First-principles data

| Compound | Symmetry | Case | Theory | Volume [Å³/atom] | experiment |
|---|---|---|---|---|---|
| YScAu2Cd2 | P4/mmm | -3% biaxial strain in the (110) plane | PBEsol | 19 | - |
| CdHg3ZnS5 | #160 | under 2 GPa pressure | PBEsol | 23 | - |
| SiBiP | #156 | - | r2SCAN+rVV10 | 25 | - |
| Cu2MnZrS4 | #121 | - | r2SCAN | 20 | - |
| Ag2Ir2O5 | #8 | - | r2SCAN | 12 | - |
| NpSi2 | C2/c | +1.2% uniaxial strain along [010] | PBEsol | 18 | - |
| Sc3C4 | #128 | - | r2SCAN | 12 | - |
| Be4Sc2CO2N2 | I4/mmm | - | r2SCAN | 9 | - |
| MgMo2O2(PO4)2 | #1 | - | r2SCAN+U | 13 | - |
| CrCo4Ga3 | #123 | under 4 GPa pressure | PBEsol | 11 | - |
| ordered Sn0.1Ge0.3Si0.6 | #44 | - | GFN1-xTB (tight binding) | 23 | - |
| CrN | #189 | - | r2SCAN-L | 9 | CrN (Fm-3m): volume 8.92 Å³/atom (diffraction) |
| CsC2NS2O4F6 | #15 | - | HSE06+D3 | 17 | volume 16.60 Å³/atom (diffraction) |
| TlPuSe2 | R-3m | - | r2SCAN+rVV10 | 30 | - |
| Ga4Te2SeS | #160 | - | r2SCAN+D3(BJ) | 27 | - |
| CaAu2Sb | Fm-3m | - | r2SCAN | 22 | - |